Simulation summary

WS2 (R3m, rhombohedral) / HSE06+D3 / formation energy -0.9 eV atom⁻¹; vs experiment: WS2 (hexagonal, P63/mmc): formation enthalpy = -259.4 kJ/mol, or -0.8962 eV/atom (298 K)
RaCeAs2 (R-3m, rhombohedral) / r²SCAN+rVV10 / formation energy -1.4 eV atom⁻¹
Sc3PtIn2 (Cmmm, orthorhombic) / r²SCAN / formation energy -0.8 eV atom⁻¹
CaRuGe (P4/nmm) / r²SCAN / formation energy -0.6 eV atom⁻¹
bytízite (Cu3SbSe3) / PBE0 / formation energy -0.3 eV atom⁻¹; vs experiment: formation enthalpy = -164 kJ/mol, or -0.2428 eV/atom (powder, 298 K, EMF)
Y5In3Al (P63/mcm) / r²SCAN / formation energy -0.5 eV atom⁻¹
ZnHg4SSeTe3 (Cm) / LDA (remark: doubtful: it includes the strain energy of another functional's geometry) / formation energy -0.2 eV atom⁻¹
LaY2O4I (P4/mmm) / HSE06 (remark: doubtful: it includes the strain energy of another functional's geometry) / formation energy -3.3 eV atom⁻¹
La2Rh3Pt (R-3m, rhombohedral) / r²SCAN / formation energy -0.9 eV atom⁻¹
LuMoO4 (C2/c) / r²SCAN+rVV10 / formation energy -2.9 eV atom⁻¹
Co3SiH (Pm-3m, cubic) / r²SCAN / formation energy -0.1 eV atom⁻¹
AuAlIn (Fm-3m, cubic), disordered solid solution / r²SCAN / formation energy -0.3 eV atom⁻¹
LaMgGeF (P4/nmm) / r²SCAN / formation energy -2.0 eV atom⁻¹
WTi2O6 (C2, monoclinic) / GGA-PBEsol / formation energy -2.5 eV atom⁻¹
B2 NiMn / LDA (remark: doubtful: it includes the strain energy of another functional's geometry) / formation energy 0.2 eV atom⁻¹
LiHgPO4 (I-4, tetragonal) / r²SCAN / formation energy -1.9 eV atom⁻¹
Ba2Cu2VF12 (P-1, triclinic) / r²SCAN+U / formation energy -3.1 eV atom⁻¹
Fe2Al2Si (P-3m1, trigonal) / SCAN (remark: doubtful: it includes the strain energy of another functional's geometry) / formation energy -0.2 eV atom⁻¹
CuAs3O8 (C2/m, monoclinic) / GGA-PBEsol / formation energy -1.0 eV atom⁻¹
ZnBeGe2N4 (Pc, monoclinic) / r²SCAN+rVV10 / formation energy -0.6 eV atom⁻¹
TaWIrNi5 (Amm2, orthorhombic) / HSE06 / formation energy -0.2 eV atom⁻¹
Cu2ZnSn0.5Ge0.5S4 (I-4, tetragonal), disordered solid solution / r²SCAN / formation energy -0.6 eV atom⁻¹
MgZn2Sb2 (P-3m1) / GGA-PBEsol / formation energy -0.1 eV atom⁻¹
Mg2NH (R-3m, rhombohedral) / HSE06 (remark: doubtful: it includes the strain energy of another functional's geometry) / formation energy -0.5 eV atom⁻¹